Formula & Space group & System & Method & Calculated smallest direct gap [eV] & measured \\
\hline
magnesium metagermanate & P2_1/m, No. 11 & - & r2SCAN+D3(BJ) & 4.094 & MgGeO3 (Pbca): optical gap = 5.68 eV (polycrystal, 295 K, diffuse reflectance) \\
Al6AsP5 & Cm & +2% uniaxial strain along [001], other dimensions held & LAK & 2.558 & - \\
C20H10N2 & P-1 & - & HSE06+D3 & 1.586 & - \\
Mg4Se3Te & Cm, No. 8 & - & PBEsol0 & 3.491 & - \\